[PET-OMAD-S (machine-learned potential)] MgGeO₂ (#166): isotropic shear modulus μ (Hill approximation) = 108.0 GPa, E_Hill = 256.2 GPa, stiffness matrix element C11 = 264.4 GPa, stiffness matrix element C12 = 69.21 GPa, stiffness matrix element C13 = 50.88 GPa, stiffness matrix element C33 = 358.5 GPa
[GGA-PBEsol] alpha-germanium monotelluride, -3% uniaxial strain along [1-100]: isotropic shear modulus μ (Hill approximation) = 32.67 GPa, E_Hill = 78.72 GPa, ΔE vs. the undeformed cell = 5.896 meV per atom, uniaxial stress (+ tensile, − compressive) = -2.343 GPa, Poisson's ratio (Voigt–Reuss–Hill average) = 0.205, aggregate compressional wave velocity VP = 3.704 km/s [experimental value: unstrained GeTe (R3m): shear modulus = 20 GPa (resonant ultrasound spectroscopy at room temperature), Young's modulus = 50.9 GPa (resonant ultrasound spectroscopy at room temperature), Poisson's ratio = 0.27 (resonant ultrasound spectroscopy at room temperature), longitudinal speed of sound = 2.98 km/s (polycrystal, 300 K, resonant ultrasound)]
[PET-OMAD-S (machine-learned potential)] MgBNi₃ (#221): isotropic shear modulus μ (Hill approximation) = 61.93 GPa, E_Hill = 164.1 GPa, stiffness matrix element C11 = 331.6 GPa, stiffness matrix element C12 = 68.23 GPa, stiffness matrix element C44 = 35.36 GPa, Poisson's ratio (Voigt–Reuss–Hill average) = 0.325
[GGA-PBEsol] Rb₃NbO₈ (#121): isotropic shear modulus μ (Hill approximation) = 14.60 GPa, E_Hill = 38.06 GPa, stiffness matrix element C11 = 75.45 GPa, stiffness matrix element C12 = 24.20 GPa, stiffness matrix element C13 = 15.40 GPa
[GGA-PBEsol] rock salt tin(II) telluride (#225), at 1.5 GPa: isotropic shear modulus μ (Hill approximation) = 32.18 GPa, E_Hill = 80.64 GPa, stiffness matrix element C11 = 155.2 GPa, stiffness matrix element C12 = 3.95 GPa, stiffness matrix element C44 = 16.61 GPa, Poisson's ratio (Voigt–Reuss–Hill average) = 0.253 [experimental value: SnTe (Fm-3m) at ambient pressure: shear modulus = 19.7 GPa (ultrasonic pulse echo), Young's modulus = 51.2 GPa (ultrasonic pulse echo), C11 = 109.3 GPa (298 K), C12 = 7.5 GPa (298 K), C44 = 9.7 GPa (single crystal), Poisson's ratio = 0.3 (ultrasonic pulse echo)]
[GGA-PBEsol] tetragonal rutile stannic oxide, -1% biaxial strain in the (001) plane: isotropic shear modulus μ (Hill approximation) = 88.81 GPa, E_Hill = 232.9 GPa, stiffness matrix element C11 = 244.1 GPa, stiffness matrix element C12 = 181.5 GPa, stiffness matrix element C13 = 155.5 GPa [experimental value: unstrained SnO2 (P42/mnm): shear modulus = 101.7 GPa, Young's modulus = 230 GPa (typical, dense ceramic), C11 = 261.7 GPa (single crystal), C12 = 177.2 GPa (single crystal); unstrained SnO2 (cassiterite (rutile structure), P42/mnm): C13 = 155.5 GPa (298 K)]
[PET-OMAD-S (machine-learned potential)] Li2PdGa (F-43m): isotropic shear modulus μ (Hill approximation) = 27.65 GPa, E_Hill = 73.64 GPa, stiffness matrix element C11 = 87.73 GPa, stiffness matrix element C12 = 65.33 GPa, stiffness matrix element C44 = 49.82 GPa, Poisson's ratio (Voigt–Reuss–Hill average) = 0.331
[PET-OMat-S (machine-learned potential)] B₃AlP₂As₂ (#8): isotropic shear modulus μ (Hill approximation) = 81.16 GPa, E_Hill = 196.8 GPa, Poisson's ratio (Voigt–Reuss–Hill average) = 0.213, theoretical Vickers hardness (Hv, empirical model) = 12.26 GPa, aggregate compressional wave velocity VP = 7.682 km/s, shear sound speed (polycrystalline) = 4.641 km/s
[PET-OMAD-S (machine-learned potential)] chalcopyrite CuGaS2 (I-42d): isotropic shear modulus μ (Hill approximation) = 34.13 GPa, E_Hill = 90.06 GPa, stiffness matrix element C11 = 110.2 GPa, stiffness matrix element C12 = 69.44 GPa, stiffness matrix element C13 = 69.96 GPa, stiffness matrix element C33 = 109.3 GPa
[PET-OMAD-S (machine-learned potential)] fluorite-type PtSn2 (Fm-3m): isotropic shear modulus μ (Hill approximation) = 14.31 GPa, E_Hill = 40.82 GPa, stiffness matrix element C11 = 122.7 GPa, stiffness matrix element C12 = 77.64 GPa, stiffness matrix element C44 = 10.46 GPa, Poisson's ratio (Voigt–Reuss–Hill average) = 0.427
[PET-OMAD-S (machine-learned potential)] 2H-SiC (P63mc): isotropic shear modulus μ (Hill approximation) = 186.2 GPa, E_Hill = 432.3 GPa, stiffness matrix element C11 = 490.2 GPa, stiffness matrix element C12 = 112.8 GPa, stiffness matrix element C13 = 39.13 GPa, stiffness matrix element C33 = 551.2 GPa [experimental value: SiC (phase not stated): shear modulus = 168 GPa (298 K), Young's modulus = 480 GPa]
[GGA-PBEsol] B1 calcium telluride: isotropic shear modulus μ (Hill approximation) = 25.37 GPa, E_Hill = 62.99 GPa, stiffness matrix element C11 = 94.09 GPa, stiffness matrix element C12 = 13.86 GPa, stiffness matrix element C44 = 18.51 GPa, Poisson's ratio (Voigt–Reuss–Hill average) = 0.241
[MACE-MPA-0 (machine-learned potential)] Ge7Si3 (R3m): isotropic shear modulus μ (Hill approximation) = 44.86 GPa, E_Hill = 112.8 GPa, stiffness matrix element C11 = 145.1 GPa, stiffness matrix element C12 = 48.08 GPa, stiffness matrix element C13 = 38.06 GPa, stiffness matrix element C33 = 156.5 GPa
[GGA-PBEsol] HfSnTe4 (I-4): isotropic shear modulus μ (Hill approximation) = 6.51 GPa, E_Hill = 17.03 GPa, stiffness matrix element C11 = 19.05 GPa, stiffness matrix element C12 = 10.37 GPa, stiffness matrix element C13 = 13.42 GPa, stiffness matrix element C33 = 23.91 GPa
[PET-OMAD-S (machine-learned potential)] L12 ScGa3 (Pm-3m): isotropic shear modulus μ (Hill approximation) = 38.99 GPa, E_Hill = 100.2 GPa, stiffness matrix element C11 = 134.2 GPa, stiffness matrix element C12 = 49.60 GPa, stiffness matrix element C44 = 36.92 GPa, Poisson's ratio (Voigt–Reuss–Hill average) = 0.285
[PET-OMAD-S (machine-learned potential)] gold: isotropic shear modulus μ (Hill approximation) = 17.57 GPa, E_Hill = 50.86 GPa, stiffness matrix element C11 = 176.6 GPa, stiffness matrix element C12 = 152.9 GPa, stiffness matrix element C44 = 22.94 GPa, Poisson's ratio (Voigt–Reuss–Hill average) = 0.447 [experimental value: shear modulus = 27.5 GPa, Young's modulus = 80 GPa (fcc, 293 K), C11 = 186 GPa (fcc), C12 = 163 GPa (fcc, 298 K), C44 = 41.95 GPa (fcc, single crystal, 300 K), Poisson's ratio = 0.42]
[PET-OMAD-S (machine-learned potential)] ZnHgS₂ (#115): isotropic shear modulus μ (Hill approximation) = 23.43 GPa, E_Hill = 62.99 GPa, highest Γ-point phonon frequency of the simulation cell = 297.4 cm^-1, ΔE_mix vs. F-43m ZnS and F-43m HgS = 16.41 meV per atom, Poisson's ratio (Voigt–Reuss–Hill average) = 0.344, aggregate compressional wave velocity VP = 3.981 km/s
[GGA-PBEsol] beta-magnesium silicide, -1.6% uniaxial strain along [111]: isotropic shear modulus μ (Hill approximation) = 45.00 GPa, E_Hill = 107.3 GPa, ΔE vs. the undeformed cell = 1.932 meV per atom, uniaxial stress (+ tensile, − compressive) = -1.795 GPa, Poisson's ratio (Voigt–Reuss–Hill average) = 0.193, aggregate compressional wave velocity VP = 7.622 km/s [experimental value: unstrained Mg2Si (Fm-3m): shear modulus = 47.6 GPa (single crystal, isotropic average of measured single-crystal elastic constants), Poisson's ratio = 0.18; unstrained Mg2Si (antifluorite, Fm-3m): Young's modulus = 120 GPa]
[PET-MAD-S 1.6 (machine-learned potential)] TaNbRe₂ (#10): isotropic shear modulus μ (Hill approximation) = 79.22 GPa, E_Hill = 207.9 GPa, Poisson's ratio (Voigt–Reuss–Hill average) = 0.312, aggregate compressional wave velocity VP = 4.174 km/s, shear sound speed (polycrystalline) = 2.182 km/s, Debye temperature from elastic wave velocities = 287.6 K
[GGA-PBEsol] KCdSb (#129): isotropic shear modulus μ (Hill approximation) = 12.94 GPa, E_Hill = 33.07 GPa, stiffness matrix element C11 = 52.23 GPa, stiffness matrix element C12 = 13.67 GPa, stiffness matrix element C13 = 14.48 GPa, stiffness matrix element C33 = 36.36 GPa
[PET-OMAD-S (machine-learned potential)] InGaO₂ (#166): isotropic shear modulus μ (Hill approximation) = 77.04 GPa, E_Hill = 193.4 GPa, stiffness matrix element C11 = 236.6 GPa, stiffness matrix element C12 = 86.45 GPa, stiffness matrix element C13 = 47.61 GPa, stiffness matrix element C33 = 356.4 GPa
[PET-OMAD-S+D3(BJ) (machine-learned potential)] BiSbSe3 (R3m): isotropic shear modulus μ (Hill approximation) = 24.65 GPa, E_Hill = 63.40 GPa, stiffness matrix element C11 = 81.52 GPa, stiffness matrix element C12 = 27.41 GPa, stiffness matrix element C13 = 39.28 GPa, stiffness matrix element C33 = 69.58 GPa
[LDA] Sc₂AsP (#123): isotropic shear modulus μ (Hill approximation) = 64.33 GPa, E_Hill = 160.0 GPa, highest Γ-point phonon frequency of the simulation cell = 305.1 cm^-1, ΔE_mix vs. Fm-3m ScAs and Fm-3m ScP = 11.20 meV per atom, Poisson's ratio (Voigt–Reuss–Hill average) = 0.244, aggregate compressional wave velocity VP = 6.574 km/s
[GGA-PBEsol] Lu₂ZnS₄ (#227), on the lattice of Lu2CdS4: isotropic shear modulus μ (Hill approximation) = 32.19 GPa, E_Hill = 80.64 GPa, stiffness matrix element C11 = 91.28 GPa, stiffness matrix element C12 = 35.90 GPa, stiffness matrix element C44 = 35.59 GPa
[GGA-PBEsol] CaZn₂As₂ (#164): isotropic shear modulus μ (Hill approximation) = 36.14 GPa, E_Hill = 91.30 GPa, stiffness matrix element C11 = 133.4 GPa, stiffness matrix element C12 = 38.94 GPa, stiffness matrix element C13 = 31.39 GPa
[PET-OMAD-S (machine-learned potential)] alpha′-Ag3In (Pm-3m), at 2.5 GPa: isotropic shear modulus μ (Hill approximation) = 23.61 GPa, E_Hill = 65.79 GPa, stiffness matrix element C11 = 118.3 GPa, stiffness matrix element C12 = 94.60 GPa, stiffness matrix element C44 = 37.31 GPa, Poisson's ratio (Voigt–Reuss–Hill average) = 0.393 [experimental value: Ag3In (alloy, P63/mmc) at ambient pressure: Young's modulus = 82.3 GPa (303 K, nanoindentation)]
[PET-OMAD-S (machine-learned potential)] NbMoN₂ (#164): isotropic shear modulus μ (Hill approximation) = 200.9 GPa, E_Hill = 501.0 GPa, stiffness matrix element C11 = 513.4 GPa, stiffness matrix element C12 = 210.2 GPa, stiffness matrix element C13 = 207.4 GPa, stiffness matrix element C33 = 720.0 GPa
[LDA] ScIn₂AlN₄ (#65): isotropic shear modulus μ (Hill approximation) = 123.8 GPa, E_Hill = 312.1 GPa, Poisson's ratio (Voigt–Reuss–Hill average) = 0.260, aggregate compressional wave velocity VP = 7.504 km/s, shear sound speed (polycrystalline) = 4.272 km/s
[GGA-PBEsol] VTaN₂ (#44): isotropic shear modulus μ (Hill approximation) = 253.7 GPa, E_Hill = 614.9 GPa, Poisson's ratio (Voigt–Reuss–Hill average) = 0.212, aggregate compressional wave velocity VP = 7.848 km/s, shear sound speed (polycrystalline) = 4.746 km/s, Debye temperature from elastic wave velocities = 735.5 K
[GGA-PBEsol] SiGe (#187): isotropic shear modulus μ (Hill approximation) = 55.90 GPa, E_Hill = 136.4 GPa, stiffness matrix element C11 = 166.5 GPa, stiffness matrix element C12 = 45.53 GPa, stiffness matrix element C13 = 29.44 GPa
[GGA-PBEsol] ScGaN2 (P3m1), +3% biaxial strain in the (0001) plane: isotropic shear modulus μ (Hill approximation) = 49.95 GPa, E_Hill = 132.4 GPa, stiffness matrix element C11 = 237.4 GPa, stiffness matrix element C12 = 113.4 GPa, stiffness matrix element C13 = 113.1 GPa
[GGA-PBEsol] indium(III) nitride, -1.2% biaxial strain in the (0001) plane: isotropic shear modulus μ (Hill approximation) = 53.53 GPa, E_Hill = 143.0 GPa, stiffness matrix element C11 = 223.5 GPa, stiffness matrix element C12 = 117.8 GPa, stiffness matrix element C13 = 95.43 GPa, stiffness matrix element C33 = 244.8 GPa [experimental value: InN (P63mc): C11 = 225 GPa (film, grazing-incidence inelastic x-ray scattering), C13 = 108 GPa (film, grazing-incidence inelastic x-ray scattering), C33 = 265 GPa (film, grazing-incidence inelastic x-ray scattering); unstrained InN (wurtzite, P63mc): C12 = 104 GPa (300 K)]